{"formula": "sodium-doped SnSe with a dopant concentration of 10^19.45 cm⁻³, grown at 475 °C and anion share 1", "xc": "HSE (33% exact exchange) defect energies in mass action", "remark": "in holes, at the solubility limit", "log₁₀(doping limit/cm⁻³)": 19.54}
{"formula": "MoAs2Te2", "sg": "P3m1", "xc": "DD-r2SCANH with spin-orbit coupling", "DD-r²SCANH E_g(min. direct) − E_g(fundamental) [eV]": 0.00}
{"formula": "hcp rhenium", "sg": "P6₃/mmc, No. 194", "case": "at 5 GPa", "xc": "DFT-r2SCAN", "relative change in volume ΔV/V_0 [%]": -1.211}
{"formula": "La₅Tl₃Br", "sg": "P6₃/mcm, No. 193", "xc": "DFT-PBE", "net magnetization [μB per atom]": 0.0}
{"formula": "sodium tetrafluoroaluminate (NaAlF₄)", "sg": "P2₁/m, No. 11", "xc": "DFT-r2SCAN", "net magnetization [μB per atom]": 0.0}
{"formula": "ScTiFe₃Ge", "sg": "P6₃mc, No. 186", "case": "double counting: fixed, kelvin: 600", "xc": "PBEsol+DMFT at 600 K with a fixed double counting, paramagnetic", "DMFT-calculated electronic gap of the paramagnet [eV]": 0.0, "mass enhancement m*/m from DFT+DMFT": 2.7, "Sommerfeld coefficient γ per formula unit from DMFT [mJ/(mol K²)]": 117.9, "maximum persistent local magnetic moment along one axis in the paramagnetic state (DMFT) [μ_B]": 1.1, "maximum root-mean-square z component of the instantaneous local moment in DMFT [μ_B]": 2.05}
{"formula": "Au", "sg": "Fm-3m", "case": "at 2 GPa", "xc": "DFT-PBE", "V/N [A^3/atom]": 18, "experimental value": "Au (Fm-3m) at ambient pressure: volume = 16.96 Å³/atom (diffraction)"}
{"formula": "V₂Pt", "sg": "I4/mmm, No. 139", "xc": "DFT-PBE", "D_calc [g/cm³]": 11.55, "energy relative to competing phases [meV/atom]": 204, "cohesive energy [eV atom⁻¹]": 5.71, "N(E_F) [per eV per atom]": 1.75}